| Formula | Space group | System | experimental value | Method | Remark | Result |
|---|---|---|---|---|---|---|
| Ba3Nb16O23 | Cmmm | - | - | DFT-r2SCAN | - | formation enthalpy -2.63 eV atom⁻¹ |
| K2TlUCl6 | C2/m | - | - | r²SCAN+U | - | E_hull 63 meV/atom; mass density 3.49 g/cm³ |
| ordered Zr0.5Ti1.5Mo3Cr | R3m | - | - | BEEF-vdW | - | atomic volume 16.5 Å³ per atom |
| ordered Mg0.8Cd0.2S | I-4m2 | Cd-on-S antisite, Wyckoff position 4f (0, 0.5, 0.05), growth conditions most favorable for the defect | - | r²SCAN with HSE06 band edges | - | formation energy for EF in the middle of the band gap 2.63 eV |
| SrAg2BS4 | I-42m | - | - | DFT-r2SCAN | - | formation enthalpy -0.84 eV atom⁻¹ |
| ordered Mg0.5Cd0.5CN2 | R-3m | superlattice with 1/1 periodicity | - | TASK | - | conduction-band effective mass 0.95 m_0 |
| Co2HfSnO6 | R3 | - | - | r²SCAN+U+rVV10 | - | highest magnetic moment on any atom 2.57 μ_B; magnetization 0.00 T; energy change from FM to the most stable non-FM ordering -15 meV per magnetic atom |
| RbKIn2PbSn | Imm2 | - | - | MS-PBEl | - | atomic volume 36.9 Å³ per atom |
| VWO2 | R-3m | - | - | PBEsol+DMFT | - | maximum long-time d-shell magnetic moment in the paramagnetic phase 0.677 μ_B; max. instantaneous d moment 1.846 μ_B; quasiparticle mass enhancement 1.665 |
| Ba2IrGa | R3m | - | - | r²SCAN+rVV10 | - | d ln μ/d ln V of the magnetic moment μ -3.18; modulus of hydrostatic compression 17.8 GPa |
| KPdF3 | Pm-3m | - | - | DFT-r2SCAN | - | Pugh's ductility index (B/G) 2.86; longitudinal wave speed cL 5.06 km/s; transverse speed of sound 2.47 km/s; average sound velocity 2.77 km/s; Debye characteristic temperature 331 K; minimal lattice thermal conductivity (k_min) 0.89 W/(m K) |
| K3NdAs2S8 | C2/c | - | - | r²SCAN+rVV10 | - | vibrational free energy at 50 K 34 meV/atom; vibrational free energy at 100 K 29 meV/atom; vibrational free energy at 200 K 8 meV/atom; vibrational free energy at 298 K -22 meV/atom; vibrational free energy at 600 K -159 meV/atom; vibrational free energy at 1000 K -400 meV/atom |
| amorphous C-B (35 at.% B, balance C, 2.521 g/cc) | - | - | - | r²SCAN+rVV10 | a learned potential made the glass | Young's modulus 338 GPa; mean coordination number ⟨r⟩ 3.67; average nearest-neighbor bond length 1.571 angstrom; formation energy per atom (E_form) 0.457 eV atom⁻¹; p 2.4 GPa |
| Ba2NiPtO6 | Fm-3m | - | - | r²SCAN+U | - | absolute local spin moment on Ni including SOC 1.73 μ_B; absolute local spin moment on Pt including SOC 0.55 μ_B; absolute local spin moment on O including SOC 0.19 μ_B; total spin magnetization with SOC 3.77 μB per formula unit |
| Cd5OTe4 | I-4m2 | under an applied pressure of 1.5 GPa | - | SCAN | - | theoretical smallest direct gap 0.774 eV |
| orthorhombic tin monosulfide | Pnma | - | volume = 24.19 Å³/atom (diffraction) | DFT-HSE06 | - | atomic volume 25.3 Å³ per atom |